{"formula": "orthorhombic SrCuO₂", "sg": "Cmcm, #63", "case": "O-site S (SO) (3-fold site), 1 in 16", "xc": "r²SCAN", "unit-cell parameter a [Å]": 3.631, "b [Å]": 16.24, "lattice parameter c [Å]": 4.021, "⟨d_NN⟩ (dopant site, 3-fold coordination) [Å]": 2.108, "relative change in volume per atom [%]": 3.992}
{"formula": "monoclinic CaBeTeO₅", "sg": "C2/c, #15", "xc": "r²SCAN", "zz component of the Ca electric-field-gradient tensor in its principal axis system [×10²¹ V/m²]": 7.20, "asymmetry parameter of the electric field gradient at Ca": 0.38, "magnitude of the Ca quadrupole coupling constant [MHz]": 7.10, "highest Ca NQR frequency [MHz]": 1.50, "zz component of the Be electric-field-gradient tensor in its principal axis system [×10²¹ V/m²]": 0.094, "asymmetry parameter of the electric field gradient at Be": 0.13}
{"formula": "monoclinic RbAuBr₃", "sg": "C2/m, #12", "xc": "r²SCAN+rVV10", "constant-volume specific heat (Cv, 298 K) [kJ/(kg K)]": 0.234}
{"formula": "monoclinic WO3", "sg": "P21/c", "lab value": "volume 13.22 Å³/atom (diffraction)", "xc": "rVV10", "remark": "it relaxed far from the starting structure", "volume per atom [A^3/atom]": 13.5}
{"formula": "AgZnPO4", "sg": "P21", "case": "interstitial O, in equilibrium with the phases into which the crystal would decompose", "xc": "r²SCAN with HSE06 band edges", "E_form (E_F at midgap) [eV]": 2.49}
{"formula": "triclinic C₈H₁₀Br₂Cl₄N₆O₂Pd", "sg": "P1̄, #2", "xc": "r²SCAN+rVV10", "electron effective mass along an axis tilted 25 degrees from [11̄1̄] [m0]": 28, "electron effective mass along an axis tilted 19 degrees from [110] [m0]": 45}
{"formula": "monoclinic Cd₃Hg₃Se₂Te₄", "sg": "Cm, #8", "xc": "HSE06", "calculated smallest direct gap [eV]": 0.629}
{"formula": "tetragonal TiPtAu", "sg": "P4/nmm, #129", "xc": "r²SCAN", "formation energy from the elements [eV atom⁻¹]": -0.79}
{"formula": "Sc4Sb2TeSe", "sg": "P2/m", "xc": "r²SCAN", "K_0 [GPa]": 71}
{"formula": "luzonite Ga₃AlAs₄", "sg": "P4̄3m, #215", "case": "As-on-Ga antisite (AsGa)", "xc": "HSE06", "remark": "further charges may be stable", "free-to-bound emission linewidth at 300 K (hole capture in charge state 0) [eV]": 0.20}
{"formula": "hexagonal Ti₄C₃Bi", "sg": "P6₃/mmc, #194", "xc": "r²SCAN", "magnetic moment per atom [Bohr magnetons per atom]": 0.00}
{"formula": "cubic Yb₃InC", "sg": "Pm3̄m, #221", "xc": "r²SCAN", "spontaneous magnetization [T]": 0.21, "P(E_F) [%]": -74}
{"formula": "orthorhombic Li₂B₂S₅", "sg": "Cmcm, #63", "case": "B-site Si (SiB), 1 in 8", "xc": "HSE06", "calculated largest energy gap near the Fermi level [eV]": 1.835, "calculated energy gap between occupied and unoccupied states [eV]": 1.835, "total spin magnetic moment of the cell [μB]": 1, "max. atomic spin moment m_s [μB]": 0.281}
{"formula": "orthorhombic TaV₂Si₆(001)", "sg": "C222, #21", "case": "19.2 Å film", "xc": "r²SCAN+SOC", "surface energy γ [J/m^2]": 2.29}
{"formula": "BiCuS2", "sg": "Pnma", "case": "interstitial S", "xc": "r²SCAN+rVV10 with HSE06 band edges", "transition level ε(2-/0) measured from the VBM [eV]": 1.21, "transition level ε(2-/0) measured down from the CBM [eV]": 0.09}
{"formula": "a-Ni₈₃B₁₇", "xc": "r²SCAN", "remark": "a learned potential made the glass; this method failed its lab check", "vibrational thermal conductivity at 300 K [W/mK]": 0.99}
{"formula": "hexagonal Cu₂Te", "sg": "P6₃/mmc, #194", "xc": "G0W0 from r²SCAN", "excited-electron lifetime at 2 eV from one-shot GW [fs]": 8.6, "G0W0 electron inelastic mean free path at 2 eV [nm]": 8.7, "G0W0 electron inelastic mean free path at 5 eV [nm]": 2.5, "inelastic lifetime τ of 2 eV holes in the G0W0 approximation [fs]": 8.2, "G0W0 hole inelastic mean free path at 2 eV [nm]": 2.1}
{"formula": "monoclinic LiAlCl₄", "sg": "P2₁/c, #14", "xc": "r²SCAN", "C11 [GPa]": 30.7, "C12 [GPa]": 5.5, "C13 [GPa]": 7.6, "C22 [GPa]": 11.4, "C23 [GPa]": 4.8, "C33 [GPa]": 19.9}
{"formula": "monoclinic La₂(CN₂)₃", "sg": "C2/m, #12", "xc": "r²SCAN", "Wulff shape elongation": 1.6, "flatness of the equilibrium crystal shape": 1.29, "dominant facet family's share of the equilibrium crystal shape (ECS) area [%]": 33, "area-weighted mean surface energy from the Wulff construction [J/m^2]": 0.60, "formation energy at a particle size of 5 nm [eV atom⁻¹]": -0.844, "sphericity (Wulff construction)": 0.86}
{"formula": "cubic KBa₄Sb₃O₁₂", "sg": "Im3̄m, #229", "xc": "r²SCAN", "asymmetry parameter of the electric field gradient at Sb": 0.00, "magnitude of the Sb quadrupole coupling constant [MHz]": 497, "highest Sb NQR frequency [MHz]": 149}
{"formula": "orthorhombic Ca₃MgTe₄", "sg": "Cmmm, #65", "xc": "r²SCAN", "r2SCAN electronic dielectric constant": 6.26}
{"formula": "tetragonal LiBaTe₂", "sg": "P4/nmm, #129", "xc": "r²SCAN+rVV10", "reflectivity for light of wavelength 450 nm [%]": 15, "reflectivity for light of wavelength 550 nm [%]": 11, "reflectivity for light of wavelength 633 nm [%]": 41, "reflectivity for light of wavelength 650 nm [%]": 46}
{"formula": "LaBi11W4Te4O42", "sg": "P1", "case": "neutral O vacancy, O-rich", "xc": "r²SCAN+U", "formation energy E_f [eV]": 1.56}
{"formula": "orthorhombic EuZnSn", "sg": "Pnma, #62", "xc": "r²SCAN", "plasma frequency ω_p [eV]": 2.06, "RMS Fermi velocity [×10⁵ m/s]": 3.72, "interconnect figure of merit ρλ [×10⁻¹⁶ Ω m²]": 46.7, "ω_p,min [eV]": 1.62, "largest principal plasma frequency [eV]": 2.25, "ρ × λ (best axis) [×10⁻¹⁶ Ω m²]": 40.5}